- Ca5Zr3F22 (P21212, 60 atoms per cell, 296 K, diffraction): unit cell volume (lab-measured) 732.4 Å³
- AsPd2 (Cmc21, 24 atoms per cell): unit cell volume (lab-measured) 359.4 Å³
- Cu3VS4 (cubic, P-43m, 8 atoms per cell, primitive cell): unit cell volume (lab-measured) 154.9 Å³
- Li3AlMo2As2O14 (P-1, 22 atoms per cell, 298 K, diffraction): unit cell volume (lab-measured) 248.9 Å³
- NaTcO4 (I41/a, Z = 4, single crystal, 296 K, single-crystal X-ray diffraction): unit cell volume (lab-measured) 337 Å³
- SnI4 (Pa-3, 40 atoms per cell, diffraction): unit cell volume (lab-measured) 1843 Å³
- RbH3Se2O6 (P212121, 48 atoms per cell, diffraction): unit cell volume (lab-measured) 659.5 Å³
- ZnAl2O4 (spinel, Fd-3m, 56 atoms per cell): unit cell volume (lab-measured) 523.6 Å³
- ZrC (fcc, Fm-3m, 8 atoms per cell): unit cell volume (lab-measured) 102.5 Å³
- AgBiO3 (R-3, hexagonal axes, 30 atoms per cell, neutron powder diffraction): unit cell volume (lab-measured) 444.2 Å³
- Na3OI (Pm-3m, Z = 1, 295 K, powder X-ray diffraction): unit cell volume (lab-measured) 103.1 Å³
- NaBrO3 (P213, 20 atoms per cell, gamma-irradiated to 14.84 Mrad, X-ray symmetric focusing camera): unit cell volume (lab-measured) 302.2 Å³